r2SCAN gives SrTa2O6 (strontium metatantalate) [P-31m] (+2.4% biaxial strain in the (10-10) plane) a volume of 14.9 Å³/atom. When unstrained SrTa2O6 (Pnma) is measured, the volume is 13.12 Å³/atom (diffraction).

r2SCAN predicts that AuBaSi3 [I4mm] has a volume of 20.6 Å³/atom.

r2SCAN+rVV10 gives Bi3SiS6 [Cmc2_1] a volume of 24.7 Å³/atom.

r2SCAN gives Ir13Fe3 [Amm2] a volume of 13.9 Å³/atom.

r2SCAN+U gives MnRaO2 [P3_121] a volume of 18.5 Å³/atom.

MS0 predicts that Mg2K3F7 [I4/mmm] has a volume of 13.9 Å³/atom.

r2SCAN predicts that C15 Mn2U has a volume of 16.3 Å³/atom. As measured, Mn2U (Fd-3m) has a volume of 15.23 Å³/atom (diffraction).

r2SCAN gives NbHf2C2N [Imm2] a volume of 11.8 Å³/atom.

r2SCAN gives Pd6ZrSc [I4mm] a volume of 15.9 Å³/atom.

SevenNet-0 (machine-learned potential) gives NiCoFe2Ge8 [Immm] a volume of 17.1 Å³/atom.

r2SCAN gives SnCuNiMg [F-43m] a volume of 14.9 Å³/atom.

SOGGA predicts that TiNbMoSi5 [P4/mmm] has a volume of 14.1 Å³/atom.

r2SCAN predicts that Bi3AuPd12 [P4/mmm] has a volume of 16.8 Å³/atom.

r2SCAN+rVV10 gives C18H17IO3 [P2_1] a volume of 9.8 Å³/atom.

r2SCAN predicts that CoFe9Mn3 [P1] has a volume of 12.0 Å³/atom.

HSE06 predicts that Y2Cu4As5 [I4/mmm] (+1.6% uniaxial strain along [110]) has a volume of 17.9 Å³/atom.

HSE06 gives CdPb5Se6 [C2/m] a volume of 28.3 Å³/atom.

r2SCAN gives Al2B3P4N [R3m] a volume of 13.9 Å³/atom.

r2SCAN gives NaAlPH [P63mc] a volume of 17.3 Å³/atom.

r2SCAN+U gives Mn2MgF6 [P4_2/mnm] a volume of 12.4 Å³/atom.

r2SCAN predicts that AgVO3 (silver vanadium trioxide) [R-3] has a volume of 11.9 Å³/atom. Experimentally, AgVO3 (C2/c) has a volume of 14.08 Å³/atom (diffraction).

MACE-MPA-0 (machine-learned potential) predicts that SnTi2Sr2O8 [C2/m] has a volume of 14.3 Å³/atom.

r2SCAN predicts that Hf2S (dihafnium sulfide) [P6_3/mmc] (-1.5% biaxial strain in the (0001) plane) has a volume of 19.0 Å³/atom.

PET-OMat-S (machine-learned potential) gives Mo5Ti3 [P4/mmm] a volume of 15.8 Å³/atom.